Simulation summary

| Formula | Space group | Case | experiment | Functional | Remark | Result |
|---|---|---|---|---|---|---|
| La-Ru compound LaRu | P63/mmc | - | - | r2SCAN | - | calculated energy band gap 0.00 eV |
| calcium zinc nitride (Ca2ZnN2) | I4/mmm | point defect Li_Zn | - | r²SCAN with HSE06 band edges | - | (−/0) defect level above the top of the valence band 0.07 eV; (−/0) defect level below the bottom of the conduction band 1.57 eV |
| Ga-Sn compound Ga3Sn5 | P4/mmm | - | - | r2SCAN | - | ħω_p 10.46 eV; Fermi velocity vF (rms) 14.6 ×10⁵ m/s; ρ0λ product 6.84 ×10⁻¹⁶ Ω m²; minimum plasma energy ħω_p 10.15 eV; ωp,max 11.06 eV; product of resistivity and electron mean free path along the most favourable axis 6.25 ×10⁻¹⁶ Ω m² |
| CeCrS3 | Pnma | - | - | r2SCAN | - | electron effective mass along the b axis 0.34 m_e; electron m* (∥ a) 0.84 m_e; electron mass parallel to the c-axis 1.0 m_e |
| FePdSe4 | C2/m | - | - | r²SCAN+rVV10 | - | E_exf per unit area 28.2 meV Å⁻²; E_exfol/atom 109 meV atom⁻¹; work function W of the 2D sheet 5.31 eV; single-layer total magnetization 1.99 μB per formula unit; vertical distance between the top and bottom atoms of a layer 2.72 angstrom |
| Al6AsPS4 | C2/m | - | - | r2SCAN | - | calculated energy band gap 0.00 eV |
| lanthanum palladium rhodium oxide (LaPd3Rh4O12) | Im-3 | - | - | r2SCAN | metallic, and in good metals electrons carry most of the heat | bulk modulus divided by modulus of rigidity 2.67; speed of longitudinal sound waves 6.62 km/s; transverse sound velocity 3.31 km/s; average sound velocity 3.71 km/s; Debye temperature 499 K; κph,min 1.5 W m-1 K-1 |
| copper magnesium platinum oxide (CuMgPt2O6) | Cmmm | - | - | r²SCAN+U | - | calculated energy band gap 1.05 eV |
| rhombohedral Al4C3 | - | - | volume = 11.42 Å³/atom (diffraction) | PBEsol | - | volume per atom 11.5 A^3/atom |
| Cu15ZnAl4 | P4/mmm | - | - | r2SCAN | - | unscreened Drude ħω_p 8.36 eV; smallest eigenvalue of the unscreened plasma frequency tensor 8.10 eV; lowest bulk plasmon energy 13.78 eV; −ε′/ε″ (633 nm) 4.9; fraction of incident sunlight absorbed by an opaque specimen 20 %; daylight transmission at 10 nm thickness 56 % |
| Mg6RhAu2 | P-3m1 | - | - | r2SCAN | - | ħω_p 6.12 eV; Fermi velocity vF (rms) 8.76 ×10⁵ m/s; ρ0λ product 11.8 ×10⁻¹⁶ Ω m²; minimum plasma energy ħω_p 5.74 eV; ωp,max 6.31 eV; product of resistivity and electron mean free path along the most favourable axis 11.2 ×10⁻¹⁶ Ω m² |
| magnesium iridium boride (MgIr3B) | P-62m | - | - | r2SCAN | - | unscreened Drude ħω_p 3.97 eV; smallest eigenvalue of the unscreened plasma frequency tensor 2.11 eV; lowest bulk plasmon energy 16.91 eV; fraction of incident sunlight absorbed by an opaque specimen 38 %; daylight transmission at 10 nm thickness 17 %; hyperbolic bandwidth 0.00 eV |